Calculated properties

According to r2SCANh, Mn4CaO8 [C2/m, #12] has a formation energy per atom of -2.22 eV atom⁻¹. According to r²SCAN, NaCu2Si [P63/mmc] has a formation energy per atom of -0.06 eV atom⁻¹. At the r²SCAN level, TiFeCo2 [Fm-3m] shows a formation energy per atom of -0.31 eV atom⁻¹. According to r2SCAN+rVV10, RuAgCs2Cl6 [Fm-3m, #225] has a formation energy per atom of -1.47 eV atom⁻¹. At the GGA-PBE level, Mg2Sb2O5 [C2/c, #15] shows a formation energy per atom of -1.86 eV atom⁻¹. According to r2SCAN+rVV10, AcTe3S [P21/m, #11] has a formation energy per atom of -1.19 eV atom⁻¹. At the r²SCAN level, Sr3In5 [Cmcm] shows a formation energy per atom of -0.60 eV atom⁻¹. At the r2SCAN+rVV10 level, CrCa3N3 [R-3, #148] shows a formation energy per atom of -1.12 eV atom⁻¹. According to PET-MAD-S 1.6 (machine-learned potential), Al2GaAsSb2 [Cm, #8] has a formation energy per atom of -0.34 eV atom⁻¹. At the r²SCAN level, RaRbBr3 [Pnma, #62] shows a formation energy per atom of -2.27 eV atom⁻¹. According to r2SCAN+rVV10, CsPbF3 [R3c] has a formation energy per atom of -2.74 eV atom⁻¹. According to r²SCAN, NiTi5Sb3 [P63/mcm, #193] has a formation energy per atom of -0.57 eV atom⁻¹. According to GGA-PBE, MoTi3C4 [Pmmm, #47] has a formation energy per atom of -0.65 eV atom⁻¹. According to r²SCAN, OsLi2O5 [R32, #155] has a formation energy per atom of -1.45 eV atom⁻¹. According to r²SCAN, Nb2BaRb2O7 [C2/m, #12] has a formation energy per atom of -2.85 eV atom⁻¹. At the AM05 level, ZnSnO2 [I-42d, #122] (remark: doubtful: it includes the strain energy of another functional's geometry) shows a formation energy per atom of -1.09 eV atom⁻¹. According to GGA-PBEsol, B1 ThAs has a formation energy per atom of -1.39 eV atom⁻¹. According to PET-OMAD-S (machine-learned potential), β-GaS (remark: doubtful: it includes the strain energy of another functional's geometry) has a formation energy per atom of -0.66 eV atom⁻¹. As measured, it has a formation enthalpy of -194.1 kJ/mol, or -1.006 eV/atom (298 K). At the GGA-PBEsol level, ordered In0.2Al0.8P [R3m, #160] shows a formation energy per atom of -0.48 eV atom⁻¹. At the r2SCAN+rVV10 level, AlNaF4 [Cmc21, #36] shows a formation energy per atom of -3.64 eV atom⁻¹. According to r2SCAN+rVV10, BaSeO3 [Pm-3m, #221] has a formation energy per atom of -1.72 eV atom⁻¹. As measured, BaSeO3 (P21/m) has a formation enthalpy of -1041 kJ/mol, or -2.157 eV per atom. According to rev-vdW-DF2, SbSiSeS2 [P-1, #2] has a formation energy per atom of -0.39 eV atom⁻¹. According to r²SCAN, LiAlC2N4 [Pnnm, #58] has a formation energy per atom of -0.64 eV atom⁻¹. At the LAK level, Mo3Ta [P4/mmm, #123] (remark: doubtful: it includes the strain energy of another functional's geometry) shows a formation energy per atom of -0.08 eV atom⁻¹.